Computed values

Experimentally, unstrained GaP (zincblende, F-43m) has a smallest direct gap of 2.78 eV (300 K, at zone centre). According to PBEsol0, zinc-blende GaP ((001) in-plane biaxial strain of +1.5%, no out-of-plane cell relaxation) has a calculated direct gap Eg,dir of 3.150 eV.
As measured, unstrained Mg2Si (fluorite, Fm-3m) has a smallest direct gap of 2.1 eV (Γ15 to Γ1 transition, from optical spectra). According to HSE06, antifluorite Mg₂Si (uniaxially strained by -2.25% along [110]) (remark: doubtful: the step to a band edge, which was taken from another method's bands, may not hold here) has a calculated direct gap Eg,dir of 2.503 eV.
Experiment gives PbFCl (P4/nmm) a band gap of 5.2 eV (single crystal, reflection spectroscopy). At the PBE level, matlockite (PbFCl) [No. 129] shows a calculated direct gap Eg,dir of 3.414 eV.
At the r2SCAN level, cubic K₂NaRhF₆ [No. 225] shows a calculated direct gap Eg,dir of 2.606 eV.
According to r2SCAN, PbFCl-type SrFCl (uniaxial [100] strain of +3%, laterally clamped) has a calculated direct gap Eg,dir of 6.500 eV.
Experimentally, AgInO2 (R-3m) has a smallest direct gap of 3.0 eV (3-layer polytype, powder, diffuse reflectance). According to PBE, 3R-AgInO₂ has a calculated direct gap Eg,dir of 0.910 eV.
In experiments on Ga3P2Sb (alloy, F-43m), the band gap is 1.65 eV (film). According to HSE06@PBE, tetragonal Ga₃P₂Sb [No. 119] has a calculated direct gap Eg,dir of 1.228 eV.
Measurements on Mg0.5Zn0.5O (alloy, P63mc) find a band gap of 4.5 eV (film). According to HSE06@PBE, tetragonal ordered Mg₀.₅Zn₀.₅O [No. 115] has a calculated direct gap Eg,dir of 3.737 eV.
In experiments on GaSb (F-43m), the band gap is 0.7 eV (ZnS type, 298 K). According to HSE06, zinc-blende GaSb [No. 216] has a calculated direct gap Eg,dir of 0.466 eV.
According to HSE06@PBE, cubic Na₂S has a calculated direct gap Eg,dir of 3.481 eV.
According to GW (G0W0 from LDA), cubic K₂S [No. 225] (uniaxially strained by +1% along [111]) has a calculated direct gap Eg,dir of 4.293 eV.
According to PBE, Sc5AlN6 [C2/m] (+2% biaxial strain in the (001) plane) has a calculated direct gap Eg,dir of 0.230 eV.
According to HSE06+D3(BJ), Na6SbBi [P-6m2] has a calculated direct gap Eg,dir of 0.468 eV.
According to HSE06@PBE, orthorhombic GaAl₂B₃N₆ [No. 38] (under 4 GPa) has a calculated direct gap Eg,dir of 3.337 eV.
In experiments on Ga0.5In0.5N (alloy, wurtzite, P63mc), the band gap is 1.75 eV (film, 295 K, optical absorption). According to PBE, tetragonal ordered Ga₀.₅In₀.₅N [No. 115] has a calculated direct gap Eg,dir of 0.193 eV.
At the HSE06@PBE level, rhombohedral NaN₃ (uniaxially strained by +1% along [112̄0]) shows a calculated direct gap Eg,dir of 5.763 eV.
Measurements on unstrained ZnO (P63mc) find a band gap of 3.37 eV (powder, 10 K, photoluminescence). At the PBE0@PBE level, wurtzite ZnO (uniaxially strained by +0.75% along [0001]) shows a calculated direct gap Eg,dir of 3.304 eV.
According to MS2, orthorhombic ordered W₀.₂₅Mo₀.₇₅Se₂ [No. 25] (+3.6% shear deformation between [100] and [010]) has a calculated direct gap Eg,dir of 1.117 eV.
Experiment gives TlBiS2 (R-3m) a band gap of 0.4 eV. At the GW (G0W0 from PBE) level, rhombohedral TlBiS₂ [No. 166] shows a calculated direct gap Eg,dir of 0.536 eV.
At the PBEsol level, trigonal Ga₂AlAs₃ [No. 156] ((0001) in-plane biaxial strain of +2.4%, no out-of-plane cell relaxation) shows a calculated direct gap Eg,dir of 0.256 eV.
According to HSE06, trigonal YScGaN₃ [No. 156] has a calculated direct gap Eg,dir of 2.960 eV.
In the lab, MgGeN2 (Pna21) shows a band gap of 4.28 eV (film, optical transmittance). At the PW91 level, rhombohedral MgGeN₂ [No. 166] shows a calculated direct gap Eg,dir of 2.672 eV.
In the lab, SiO2 (P42/mnm) shows an optical gap of 8.75 eV (single crystal, 290 K, optical absorption threshold). According to LDA, β-cristobalite SiO₂ [No. 122] has a calculated direct gap Eg,dir of 6.674 eV.
At the HSE06@PBE level, Ge3Si3N8 [P-6] shows a calculated direct gap Eg,dir of 4.763 eV.
According to PBE, nitratine (NaNO₃) [No. 167] has a calculated direct gap Eg,dir of 3.342 eV.
According to PBEsol, rhombohedral ordered CuIn₀.₅Al₀.₅O₂ [No. 166] has a calculated direct gap Eg,dir of 1.289 eV.
According to HSE06, half-Heusler LiCdAs [F-43m] has a calculated direct gap Eg,dir of 0.802 eV.
At the PBE0 level, rhombohedral Na₃H₆NbO₇ [No. 146] shows a calculated direct gap Eg,dir of 7.143 eV.
At the PBE level, orthorhombic ordered PbZr₀.₅Ti₀.₅O₃ [No. 25] shows a calculated direct gap Eg,dir of 2.322 eV.
At the PBE+D3(BJ) level, a two-dimensional (2D) nanosheet of triclinic Sn₃Se₄S₂ [No. 2] (number of layers: 1) shows a calculated direct gap Eg,dir of 1.305 eV.
At the HSEsol level, orthorhombic Ba₂TiSnO₆ [No. 38] (uniaxially strained by +2.4% along [001]) shows a calculated direct gap Eg,dir of 4.134 eV.